Computed values

GdV<sub>2</sub>O<sub>4</sub> in No. 5 / r2SCAN+U / elastic constant (C44) 56.4 GPa / elastic constant (C55) 84.5 GPa / elastic constant (C66) 75.5 GPa / elastic constant (C15) -0.9 GPa / elastic constant (C25) -1.8 GPa / elastic constant (C35) 1.3 GPa
USeBr in P-1 / r2SCAN+rVV10 / electron mass (at 11° from [1−10]) 1.2 m_e / electron mass (at 16° from [111]) 2.0 m_e / electron mass (at 27° from [11−1]) 2.7 m_e
SrZn<sub>13</sub> in No. 226 / r2SCAN / bulk modulus 85 GPa
TaCrGaC in No. 186 / r2SCAN / electrons per atom (filled shells, Ta 5d) 3.9 / band centre from the Fermi level (filled shells, Ta 5d) -3.47 eV / electrons per atom (filled shells, Cr 3d) 5.0 / band centre from the Fermi level (filled shells, Cr 3d) -2.57 eV / electrons per atom (filled shells, Ga 4s) 1.2 / band centre from the Fermi level (filled shells, Ga 4s) -6.47 eV
2H-tin disulfide in No. 164 / B3LYP (remark: it relaxed far from the starting structure; from a calculation that gave no moduli) / elastic constant C11 79.2 GPa / elastic constant C12 21.3 GPa / elastic constant C13 0.1 GPa / elastic constant C33 0.7 GPa / elastic constant C44 0.4 GPa / elastic constant C66 29.0 GPa [lab value: C33 39 GPa (2H (also labelled 1T), trigonal berndtite, single crystal, 295 K, rho*v_L^2 from time-domain Brillouin scattering velocity)]
Ga<sub>2</sub>GeTe<sub>4</sub> in No. 82 / r2SCAN+rVV10 (remark: has imaginary modes) / most imaginary phonon frequency -49 cm-1 / highest phonon frequency 217 cm-1 / highest longitudinal phonon frequency at gamma 215 cm-1
marcasite-type ruthenium diphosphide(101), top layer P, then Ru, from the bulk band edges / r2SCAN / surface ionization energy 5.15 eV
Sc<sub>2</sub>Hf<sub>3</sub>Al in No. 65 / r2SCAN / reflectance (450 nm) 51 % / reflectance (550 nm) 53 % / reflectance (633 nm) 62 % / reflectance (650 nm) 63 %
Ti<sub>3</sub>ZnGa<sub>2</sub> in No. 123 / r2SCAN / electrons per atom (filled shells, Ga 4p) 2.5 / band centre from the Fermi level (filled shells, Ga 4p) -3.34 eV
Ge3Si6C in Cm / r2SCAN / lowest optical phonon at the zone centre (negative if imaginary) 104.3 cm⁻¹
Mg<sub>5</sub>Y<sub>3</sub> in No. 139 / rev-vdW-DF2 / density of states within about 0.2 eV of the Fermi level 0.811 states/eV per atom
KEu<sub>2</sub>Cl<sub>7</sub> in No. 14 / HSE06 / calculated least direct gap 2.24 eV / density 3.22 g/cm³ / energy above competing phases -18 meV/atom
CaLaN<sub>3</sub>(201) in No. 63 / r2SCAN / work function 2.39 eV
Y2ZnO4 in C2/m / r2SCAN / electron Frohlich coupling 2.38 / electron polaron binding 144 meV / electron polaron mass 0.93 m_e / hole Frohlich coupling 4.48 / hole polaron binding 280 meV
K2PtH4 in P42/mnm / r2SCAN / energy above hull 0.0 meV/atom / cohesive energy 2.88 eV/atom / density 3.64 g/cm³ / formation energy with spin-orbit coupling -0.483 eV/atom
Ca2PtZn2 in C2/m / r2SCAN / states at the Fermi level per eV per atom of its element (Ca 3d) 0.50 / states at the Fermi level per eV per atom of its element (Pt 5d) 0.16 / states at the Fermi level per eV per atom of its element (Zn 3d) 0.006